UO2 (Fm-3m): theory against experiment

Transverse speed of sound. Calculations give 2.82 km/s with r²SCAN+U. Measurements give 2.757 km/s (fluorite, 296 K, Hill average of measured single-crystal constants, ultrasonic pulse), 2.77 km/s (polycrystal, acoustic microscopy), 2750 m/s, or 2.75 km/s (fluorite, ceramic, 300 K, corrected to full density) and 2841.8 m/s, or 2.8418 km/s.

C11. Calculations give 372 GPa with PBE, 411 GPa with HSEsol, 376 GPa with r²SCAN+D3, 398 GPa with PBEsol, 371 GPa with r²SCAN, 391 GPa with r²SCANh, 378 GPa with optB88-vdW, 387 GPa with vdW-DF3-opt2, 358 GPa with revPBE, 379 GPa with r²SCAN+U, 376 GPa with B3LYP, 418 GPa with LDA, 398 GPa with AM05 and 382 GPa with PBE+D3. Experiment gives 396 GPa (cubic, single crystal, 298 K).

Young's modulus. Calculations give 211 GPa with BLYP, 251 GPa with vdW-DF-cx, 237 GPa with optB88-vdW, 228 GPa with r²SCAN+U, 236 GPa with revPBE+D3, 247 GPa with vdW-DF3-opt2, 245 GPa with optB86b-vdW, 273 GPa with LDA, 227 GPa with r²SCAN, 255 GPa with PBEsol, 211 GPa with RPBE, 206 GPa with BEEF-vdW, 232 GPa with r²SCAN+D3 and 229 GPa with PBE. Measurements give 200 GPa and 180 GPa (fluorite).

Formation energy. Calculations give -3.671 eV/atom with r²SCAN, -3.85 eV/atom with PBE0, -3.595 eV/atom with optB88-vdW, -3.354 eV/atom with vdW-DF-cx, -3.665 eV/atom with r²SCAN+D3, -3.598 eV/atom with rVV10, -3.692 eV/atom with r²SCAN+rVV10, -3.666 eV/atom with HSE06+D3, -3.785 eV/atom with HSE06, -3.886 eV/atom with r²SCANh, -3.281 eV/atom with PBEsol, -3.36 eV/atom with BEEF-vdW, -3.525 eV/atom with LDA and -3.262 eV/atom with PBE. Experiment gives -1085 kJ/mol, or -3.748 eV/atom (formation enthalpy, cubic, 298 K) and -1100 kJ/mol, or -3.8 eV/atom (formation enthalpy, 298 K).

Band gap. Calculations give 0.00 eV with optB88-vdW, 0.00 eV with PBE, 0.00 eV with PBEsol, 0.41 eV with r²SCAN, 3.25 eV with PBE0, 2.44 eV with HSE06, 0.29 eV with TASK, on the r²SCAN+U structure, 2.47 eV with HSE06, on the r²SCAN+U structure, 8.58 eV with LC-ωPBE, on the r²SCAN+U structure, 0.00 eV with BLYP, 0.50 eV with MS2, 0.47 eV with HLE17, on the r²SCAN+U structure, 0.00 eV with rev-vdW-DF2 and 1.75 eV with r²SCANh. Measurements give 2.3 eV, 2.1 eV (fluorite (cubic), single crystal, spectroscopic ellipsometry) and 1.87 eV (approximate value).

Density. Calculations give 10.96 g/cm³ with r²SCAN, 11.03 g/cm³ with HSE06 and 10.86 g/cm³ with r²SCAN+U. In the lab it is 10.96 g/cm³ (fcc, crystal density) and 10.9 g/cm³ (theoretical density).